Simulation summary

ordered Sr2Mg0.5Zn0.5Sb0.5As1.5 in No. 8 by MACE-MPA-0+D3(BJ) (machine-learned potential) → Voigt–Reuss–Hill shear modulus 22.51 GPa, E_Hill 57.53 GPa, highest Gamma-point phonon wavenumber of the calculated cell 269.0 cm⁻¹, mixing enthalpy with respect to Cm Sr4MgZnSb4 and Cm Sr4MgZnAs4 12.14 meV/atom, Poisson's ratio (Hill) 0.278, polycrystalline longitudinal elastic wave velocity vl 3.977 km s⁻¹
GaCdON in No. 29, missing Ga atom (VGa), at the chemical potentials of the host's decomposition phases by r2SCAN with HSE06 band edges → defect formation energy at mid-gap 4.02 eV
Fe2BiYO6 in No. 146, temp. 300 K by r2SCAN+U → grain-interior phonon thermal conductivity parallel to a at 100 nm grain size 2.6 W/m-K, grain-interior phonon thermal conductivity parallel to b at 100 nm grain size 2.6 W/m-K, lattice thermal conductivity along the c axis within a single 100 nm grain 2.2 W/m-K
Ir4MnTa3 in No. 65 by r²SCAN → ΔHf -0.6 eV per atom
amorphous Hf89Si6Ta5 oxide by r2SCAN+rVV10 (remark: a learned potential made the glass) → average BEC of Hf 5.02 e, average BEC of O -2.45 e, average BEC of Si 3.70 e, average BEC of Ta 5.60 e
CaAs2F12 in No. 122 by r²SCAN → electron Fröhlich coupling constant 5.69, average LO phonon energy 43 meV
WTi2C2 in No. 127 by HSE12s → near-Fermi-level density of states (DOS, window half-width ≈ 0.2 eV) 0.189 states/eV per atom
AlHgSbTe in No. 160 by r²SCAN → average volume per atom 32 A^3/atom
CrGeOS in No. 8 by r²SCAN → energy above the convex hull 377 meV/atom, crystal binding energy relative to isolated atoms 4.22 eV per atom, density ρ 4.07 g/cm^3
ZnCo3Mn5V3 in No. 156 by PBEsol → density ρ 8.224 g/cm^3, ⟨dNN⟩ 2.370 Å, a 4.583 Å, lattice constant c 7.433 Å, mean bond length between the V site and its 16 nearest neighbours 2.706 Å
NiLaAsN in No. 129 by r²SCAN → ⟨q_Bader⟩(La) 1.77 e, ⟨q_Bader⟩(Ni) -0.04 e, ⟨q_Bader⟩(As) -0.08 e, ⟨q_Bader⟩(N) -1.65 e
Pt2Ta (110) in No. 139, 7.2-Å-thick slab by HSE06 → calculated electronic band gap 0.0 eV
Bi2NiFeHf2 in No. 122, temp. 300 K by r²SCAN → frequency below which phonons contribute 50% of κL 68 cm⁻¹, frequency below which phonons contribute 90% of κL 122 cm⁻¹
Zn9Y3Si2 in No. 71 by r²SCAN → first-neighbor distance r(Zn–Si) 2.47 Å, dNN(Zn–Zn) 2.48 Å, first-neighbor distance r(Y–Zn) 3.04 Å
Cr2P4O13 in No. 14 by r2SCAN+U and HSE06 → optical permittivity ε_opt 2.88, lattice contribution to the static dielectric constant 3.16, refractive index (RI) 1.70, birefringence 0.034, normal-incidence reflectivity from ε∞ 0.067, electronic polarizability 20.8 Å³ per formula unit
ZnK2Se2 in No. 72 by r2SCAN+rVV10 → bulk modulus B0 27 GPa
LaCrSbO6 in Cc by r2SCAN+U → G-modulus 56 GPa, elastic modulus (E) 148 GPa
AlMnHf2 in No. 123 by r²SCAN → ε1 at 633 nm 19, imaginary relative permittivity (2nk) at 633 nm 28
InAgLaSr in No. 216 by r²SCAN → ωp 3.97 eV, root-mean-square Fermi velocity 4.72 ×10⁵ m/s, resistivity–mean free path product (ρλ) 16.8 ×10⁻¹⁶ Ω m²
a-W0.61Co0.39 by r²SCAN (remark: a learned potential made the glass; some cells are partly ordered) → density ρ 16.0 g/cm^3
IrCu2O4 in No. 227 by r²SCAN → magnetic moment per atom 0.1 μB/atom
MgCo4P8O28 in No. 1 by r2SCAN+U → first-neighbor distance r(P–O) 1.49 Å, first-neighbor distance r(Co–O) 1.82 Å, first-neighbor distance r(Mg–O) 2.07 Å
Fe3Ge in Fm-3m, +2% biaxial strain in the (110) plane by r2SCAN+rVV10 → near-Fermi-level density of states (DOS, window half-width ≈ 0.2 eV) 0.754 states/eV per atom, average electron speed at the Fermi level 3.575 10⁵ m/s, spin polarisation near the Fermi level -50.96 %, highest spin moment of any atom 2.692 Bohr magnetons [lab value: unstrained Fe3Ge (Pm-3m): ordered moment = 2.2 μB (for Fe, by magnetisation measurements)]
non-crystalline Zr0.76Si0.13Al0.11O1.945 by r2SCAN with HSE06's shift (remark: a learned potential made the glass) → calculated E_Tauc 5.284 eV, refractive index at 633 nm 2.066
ordered Ga0.5Al1.5O3 in No. 148 by r²SCAN → first-neighbor distance r(Al–O) 1.86 Å, first-neighbor distance r(Ga–O) 1.91 Å
Pt2B in No. 194 by HSE06 → average volume per atom 13 A^3/atom
Pd2MoTi3 in No. 65 by r²SCAN → D(EF) 0.89 per eV per atom
CaSr3As2N in No. 71 by r2SCAN+rVV10 → ⟨q_Bader⟩(Sr) 1.40 e, ⟨q_Bader⟩(Ca) 1.40 e, ⟨q_Bader⟩(As) -1.93 e, ⟨q_Bader⟩(N) -1.73 e
CuCrP2O8 in No. 11 by r2SCAN+U → first-neighbor distance r(P–O) 1.50 Å, first-neighbor distance r(Cu–O) 1.87 Å, first-neighbor distance r(Cr–O) 1.89 Å
SrBaSi in No. 62 by r²SCAN → ratio of bulk to shear moduli (K/G) 1.73, speed of sound (longitudinal) 3.65 km s⁻¹, shear-wave speed cs 2.08 km s⁻¹, average sound speed v_avg 2.31 km s⁻¹, characteristic Debye temperature Θ 208 K, minimum lattice thermal conductivity κ_min 0.40 W/m-K
ordered Sr1.5Ca0.5Au in No. 12 by r²SCAN → electric field gradient Vzz at Ca 1.67 ×10²¹ V/m², EFG asymmetry parameter η at the Ca site 0.32, magnitude of the Ca quadrupole coupling constant 1.65 MHz, highest zero-field quadrupole resonance frequency of the Ca nuclei 0.349 MHz
ThGeS in No. 139 by HSE06 → calculated electronic band gap 0.0 eV